r2SCAN gives Ca2Ag5Au4 (Fmmm) a density of states at the Fermi level of 0.30 per eV per atom.

r2SCAN gives CsAcTe2O6 (#15) a Vzz(Te) of -42.0 ×10²¹ V/m² and a tellurium electric field gradient (EFG) asymmetry parameter of 0.29.

r2SCAN gives Rh3Mn2Nb (#65) a theoretical bandgap energy of 0.00 eV.

r2SCAN predicts that Ca3GaSn3 (C2/m) has a density of states at the Fermi level of 0.37 per eV per atom.

r2SCAN+rVV10 predicts that MgF2(101) (P42/mnm)/Pd(111) (Fm-3m) (remark: this method missed its lab check) has an out-of-plane electronic dielectric constant of the film of 1.98.

HSE06 gives FeMn5 (#8) (-0.8% (100) biaxial strain) a theoretical bandgap energy of 0.00 eV.

r2SCAN predicts that Y2Rh2Al3 (C2/m) has a CIELAB lightness of 75, an a* value of 5, a b* value of 4 and a CIELAB chroma C* of 6.

LDA predicts that rosiaite (lead metaantimonate) (uniaxial strain ε = +1.5% along [1-100]) has a volume of 14.7 Å³ per atom. Measurements on unstrained PbSb2O6 (P-31m) find a volume of 14.49 Å³/atom (diffraction).

r2SCAN+rVV10 predicts that C14H13PS (#4) has a C11 of 20.8 GPa, a C12 of 6.8 GPa, a C13 of 4.5 GPa, a C22 of 14.6 GPa, a C23 of 8.2 GPa and a C33 of 18.2 GPa.

r2SCAN gives CaAlSiN3 (calcium aluminum silicon nitride) (#4) a C44 of 91.4 GPa, a C55 of 72.5 GPa, a C66 of 120 GPa, a C15 of 6.5 GPa, a C25 of -4.2 GPa and a C35 of 1.3 GPa.

r2SCAN gives the (110) facet of TiZrCa2Ge2O10 (#2) a surface energy σ of 0.83 J/m^2.

MEAM (force field) predicts that B19 PtV (uniaxially strained by +4.5% along [001], zero transverse strain) has a frequency of the lowest Γ-point optical mode (negative values denote imaginary frequencies) of 76.48 cm-1.